Computed values

ScAlGeO5 (Pbam) was studied in r²SCAN, where its volume equals 9.9 Å³ per atom.
ordered Ba₁.₅Ca₀.₅Au (C2/m) was studied in r²SCAN, where its volume equals 42.9 Å³ per atom.
Within r²SCAN+U, Ba1 Mn4 O8 (I4/m) is found to have a volume of 11.1 Å³ per atom.
Within PBEsol, ordered Cs₀.₅Rb₀.₅LiHgTe₂ (Cmm2) is found to have a volume of 34.1 Å³ per atom.
Within r²SCAN, ZnPdF6 (R-3) is found to have a volume of 12.1 Å³ per atom. As measured, it has a volume of 12.10 Å³/atom (diffraction).
Within LDA, Al3 B1 P4 (P4̄m2) is found to have a volume of 17.7 Å³ per atom.
hexagonal gallium monotelluride (under 6 GPa pressure) was studied in r²SCAN+D3(BJ), where its volume equals 26.3 Å³ per atom. In the lab, GaTe (C2/m) at ambient pressure shows a volume of 29.94 Å³/atom (diffraction).
Within r²SCAN+U+rVV10, Cr1 F12 Sb2 (P1̄) is found to have a volume of 13.1 Å³ per atom.
Within r²SCAN+rVV10, Ce1 Cs1 Cu1 S3 (Cmcm) is found to have a volume of 26.3 Å³ per atom.
Co8 Nb3 Pt1 (P3m1) was studied in r²SCAN, where its volume equals 12.7 Å³ per atom.
Cu2 F8 Pd1 (P2₁/c) was studied in r²SCAN+U, where its volume equals 12.4 Å³ per atom.
Within r²SCAN+U+rVV10, F11 O1 V3 (P1̄) is found to have a volume of 12.1 Å³ per atom.
Within PBEsol, TaTiC2 (Pmmn) is found to have a volume of 10.5 Å³ per atom.
Al1 Ba1 Cu1 H6 (F4̄3m) was studied in r²SCAN+D4, where its volume equals 11.5 Å³ per atom.
Cu3 K1 S2 (C2/m) was studied in revTPSS, where its volume equals 17.4 Å³ per atom. Measurements on it find a volume of 18.23 Å³/atom (diffraction).
Within r²SCAN, Lu2W3O12 (Pbcn) is found to have a volume of 20.2 Å³ per atom.
B2 Cd1 O6 Yb2 (C2/m) was studied in r²SCAN, where its volume equals 11.5 Å³ per atom.
Within HISS, Ge8 Pb1 Si3 (P3m1) is found to have a volume of 22.9 Å³ per atom.
Ga2 Ni5 Rh1 (Pbam) was studied in r²SCAN, where its volume equals 11.6 Å³ per atom.
Within PBEsol, HfPdSi (Pnma) is found to have a volume of 15.8 Å³ per atom. Experimentally, HfPdSi (Pnma) has a volume of 16.05 Å³/atom (diffraction).
Within r²SCAN+rVV10, Ba2 Bi4 Mg2 Th1 (C2/m) is found to have a volume of 35.0 Å³ per atom.
Within r²SCAN, Au2 Dy2 In1 (P4/mbm) is found to have a volume of 23.1 Å³ per atom. Measurements on Au2 Dy2 In1 (P4/mbm) find a volume of 22.99 Å³/atom (diffraction).
magnesium thioindate (I4̄2m) was studied in PET-OMat-S+D3(BJ) (machine-learned potential), where its volume equals 24.6 Å³ per atom. Experimentally, MgIn2S4 (Fd-3m) has a volume of 21.80 Å³/atom (diffraction).
Ra₂CmOsO₆ (Fm3̄m) was studied in r²SCAN, where its volume equals 15.7 Å³ per atom.
Within r²SCAN+rVV10, Zn3TeSe2O4 (P1) is found to have a volume of 16.9 Å³ per atom.
stannite Cu2ZnGeS4 (I-42m) was studied in SOGGA11, where its volume equals 18.9 Å³ per atom.
Within r²SCAN+rVV10, Li1 P1 Ra1 (Pnma) is found to have a volume of 27.4 Å³ per atom.
C6H22N4O16P4Zn4 (P-1) was studied in r²SCAN+rVV10, where its volume equals 8.6 Å³ per atom. Experiment gives it a volume of 8.89 Å³/atom (293 K, diffraction).
Ag1 Br6 Na2 Tl3 (C2/m) was studied in r²SCAN+rVV10, where its volume equals 29.8 Å³ per atom.
Within r²SCAN+rVV10, C₁₀H₉NO₄ (P1̄) is found to have a volume of 9.2 Å³ per atom. Experiment gives it a volume of 9.54 Å³/atom (291 K, diffraction).
Ag4 Al1 Sc1 (F4̄3m) was studied in PBEsol, where its volume equals 18.1 Å³ per atom.
Within r²SCAN+U, Mg14 Mn1 O16 Zn1 (Pmmm) is found to have a volume of 9.4 Å³ per atom.